First-principles data

hexagonal Nb6CuAsP (P-6, hexagonal) | DFT (PBEsol) | theoretical density: 8.327 g/cm^3 | ⟨dNN⟩: 2.547 Å | unit cell dimension a: 6.948 Å | cell length c: 3.467 Å | mean bond length at the P site for 9-fold coordination: 2.581 Å | mean bond length at the As site for 9-fold coordination: 2.795 Å
orthorhombic CsCuScS3 (Cmcm, orthorhombic) | r2SCAN meta-GGA | formation energy: -1.42 eV per atom
hexagonal BaCuAu (P-6m2, hexagonal) | r2SCAN meta-GGA | C11: 85.9 GPa | C12: 47.2 GPa | C13: 34.6 GPa | C33: 59.9 GPa | C44: 23.8 GPa
orthorhombic Y3Pd3Zn (Cmcm, orthorhombic) | r2SCAN meta-GGA | Y 4d orbital occupancy per atom: 2.0 | occupied Y 4d band center relative to the Fermi level: -2.30 eV | Pd 4d orbital occupancy per atom: 9.3 | occupied Pd 4d band center relative to the Fermi level: -3.56 eV | Zn 3d orbital occupancy per atom: 10 | occupied Zn 3d band center relative to the Fermi level: -7.47 eV
Ag2HgO2 (P43212) | HSEsol | formation energy: -0.16 eV per atom
trigonal BaRhSiO6 (P312, trigonal) | DFT (PBEsol) | magnetization M: 0.13 μB per atom
rhombohedral Ti2CSb(11-20) surface (R-3m, rhombohedral), slab thickness = 6.4 Å | r2SCAN+rVV10 | density of states N(E) averaged over approximately EF ± 0.2 eV: 0.567 states/eV per atom
monoclinic FeRuP4 (P2/m, monoclinic) | r2SCAN meta-GGA | effective mass of electrons at an angle of 6° to the normal of the (100) plane: 0.69 mₑ | electron effective mass along [010]: 1.6 mₑ | electron effective mass at 6° from the c axis: 2.4 mₑ
tetragonal Ca2CuZn4Si3 (P-4m2, tetragonal) | r2SCAN meta-GGA | absorption cross section per unit volume of a small sphere in water from 400 to 700 nm: 11 μm²/μm³ | absorption cross section per unit volume of a small sphere in water from 700 to 1350 nm: 8.5 μm²/μm³
tetragonal Ti2TaNbRu4 (P4/mmm, tetragonal) | HSE06 hybrid DFT | formation energy: -0.71 eV per atom
LiCaCoH6 (F-43m), +2% biaxial strain in the (110) plane | DFT (PBEsol) | static relative permittivity: 12.0
monoclinic CdPtGeO5 (C2/c, monoclinic), V_O, at (0.11, 0.21, 0.62), Wyckoff 8f, μi from equilibrium with the crystal's decomposition phases | r2SCAN with HSE06 band edges (remark: further charges may be stable) | formation energy for EF in the middle of the band gap: 2.40 eV
tetragonal BaAg2In6 (P4/mmm, tetragonal) | r2SCAN meta-GGA (remark: metallic, and in good metals electrons carry most of the heat) | ratio of bulk to shear moduli (K/G): 3.28 | compressional wave velocity: 3.01 km/s | transverse acoustic velocity: 1.40 km/s | vm: 1.58 km/s | Debye temperature TD: 157 K | minimum lattice thermal conductivity: 0.36 W m-1 K-1
CaMgSi (Pnma) | DFT-LDA | unit cell dimension a: 7.301 Å | b-axis length: 4.345 Å | cell length c: 8.132 Å [expt.: a = 7.482, b = 4.432, c = 8.313 Å (on the paper's own axes)]
monoclinic Ca2LaAgTe4 (P2/m, monoclinic) | r2SCAN+rVV10 | splitting of the top two valence bands: 0.14 eV
orthorhombic Ca2Nb2SnGe (Cmcm, orthorhombic), uniaxial [010] strain of -1% | HSE06 hybrid DFT | volume per atom: 23.4 Å^3/atom
orthorhombic EuMgPd (Pnma, orthorhombic) | r2SCAN meta-GGA | Mg quadrupolar coupling magnitude: 0.976 MHz | highest nuclear quadrupole resonance frequency of magnesium: 0.284 MHz | Vzz at the Pd nucleus: -6.19 ×10²¹ V/m² | ηQ(Pd): 0.59 | Pd quadrupolar coupling magnitude: 98.8 MHz | highest nuclear quadrupole resonance frequency of palladium: 28.0 MHz
La8Bi3Te4Se (R-3m) | r2SCAN+rVV10 | unscreened intraband plasma energy: 3.00 eV | smallest eigenvalue of the unscreened plasma frequency tensor: 2.94 eV | lowest plasmon excitation energy: 1.31 eV | transparency bandwidth above the plasmon resonance: 0.00 eV | total solar absorptance of an opaque surface: 61 % | luminous transmittance T_lum for a 10 nm thin film: 54 %
monoclinic GaY3N4 (C2/m, monoclinic) | HSE06 hybrid DFT | calculated band gap: 1.76 eV
monoclinic ordered Sr0.75Ca1.25As (C2, monoclinic) | MACE-MPA-0+D3(BJ) (machine-learned potential) | minimum optical phonon frequency ω_min at the Γ point (imaginary modes negative): 45.41 cm⁻¹
trigonal Ba6N3Br2Cl (P-3m1, trigonal) | r2SCAN+rVV10 shifted to the HSE06 gap | calculated absorption threshold measured from the band-gap energy: 0.48 eV | direct absorption onset at α = 10 μm⁻¹: 2.97 eV | 589 nm absorption coefficient due to k-conserving transitions: 0.19 per μm | ideal solar conversion efficiency of a 0.5 micron thick PV cell without phonon-assisted absorption: 13.3 %
pyrochlore Lu2Ti2O7, electrons | HSE06 with spin–orbit coupling | 900 K Seebeck coefficient when doped to 1e+18 carriers per cubic centimeter: -756 μV K⁻¹ | 900 K Seebeck coefficient when doped to 1e+19 carriers per cubic centimeter: -558 μV K⁻¹ | 900 K Seebeck coefficient when doped to 1e+20 carriers per cubic centimeter: -365 μV K⁻¹ | 900 K Seebeck coefficient when doped to 1e+21 carriers per cubic centimeter: -196 μV K⁻¹
K2ZrF6 (C2/c) | PET-MAD-S 1.6 (machine-learned potential) | formation energy: -3.73 eV per atom
F-43m AlAs(110) on Cc Cu2SnS3(010) | r2SCAN+rVV10 with HSE06 band edges | VBO (AlAs − Cu2SnS3): -0.37 eV | CBO (AlAs − Cu2SnS3): 1.01 eV